Formula & Space group & System & Method & Longitudinal wave velocity of the polycrystalline aggregate [km/s] & Transverse wave speed c$_{T}$ in a polycrystalline solid [km/s] & Debye temperature from elastic constants [K] & observed \\
\hline
Nb3W & Fm-3m & - & PBE & 4.904 & 2.098 & 272.2 & - \\
Ba1 Pb3 Se4 & Pm$\bar{3}$m & - & LDA & 3.416 & 1.861 & 200.5 & - \\
half-Heusler YPtBi & - & - & PET-OMAD-S (machine-learned potential) & 3.682 & 2.009 & 229.8 & Debye temperature = 222 K (single crystal, calorimetric, relaxation calorimetry) \\
Al1 As3 Ga2 & I$\bar{4}$m2 & - & PBEsol & 5.148 & 2.967 & 345.9 & - \\
ordered Al$_{0.25}$Ga$_{0.75}$P & P$\bar{4}$3m & - & PET-OMAD-S (machine-learned potential) & 6.126 & 3.466 & 421.4 & - \\
Ba2 Mg1 S6 W1 & Fm$\bar{3}$m & - & PET-MAD-S 1.6 (machine-learned potential) & 4.795 & 2.636 & 307.0 & - \\
ordered AgAl$_{0.5}$In$_{0.5}$Te$_{2}$ & I$\bar{4}$ & - & PBEsol & 3.450 & 1.663 & 176.4 & - \\
c-BP & - & uniaxial strain ∥ [111]: -3% & PBEsol & 11.54 & 7.406 & 1081 & unstrained BP (zincblende, F-43m): Debye temperature = 1025 K \\
BaSr2Al3Ge3H3 & R3 & - & PBEsol & 4.936 & 3.064 & 374.2 & - \\
Se1 Zn1 & - & (001) in-plane biaxial strain of -2% & PBEsol & 4.460 & 2.281 & 271.8 & unstrained Se1 Zn1 (F-43m): longitudinal speed of sound = 4.27 km/s (298 K), transverse speed of sound = 2.46 km/s, Debye temperature = 278.5 K (from elastic constants, ultrasonic elastic constants at low temperature) \\
As1 In1 & - & at p = 3 GPa & PET-OMAD-S (machine-learned potential) & 4.141 & 2.066 & 230.3 & As1 In1 (F-43m) at ambient pressure: longitudinal speed of sound = 4.2 km/s, transverse speed of sound = 2.35 km/s, Debye temperature = 249 K (bulk value) \\
O1 Zn1 & - & (0001) in-plane biaxial strain of -1% & PBEsol & 5.944 & 2.582 & 382.8 & unstrained O1 Zn1 (P63mc): longitudinal speed of sound = 6.33 km/s, transverse speed of sound = 2.84 km/s (293 K); unstrained O1 Zn1 (wurtzite, P63mc): Debye temperature = 416 K (calorimetric, low-temperature limit) \\
Ca1 O1 & - & - & PBEsol & 8.069 & 4.841 & 667.6 & longitudinal speed of sound = 7.945 km/s (lime, polycrystal, 298 K, 98% dense, ultrasonic interferometry), transverse speed of sound = 4.93 km/s (rock salt, polycrystal), Debye temperature = 671 K (300 K, from elastic constants) \\
Co4 Hf1 Sc1 Si4 & Cmmm & - & PBEsol & 6.747 & 3.816 & 536.0 & - \\
A15 Ti$_{3}$Pt & - & - & PET-OMAD-S (machine-learned potential) & 5.241 & 2.856 & 381.0 & - \\
zinc-blende BeS & F-43m & +0.5% uniaxial strain along [110] & PBEsol & 8.763 & 5.241 & 713.3 & - \\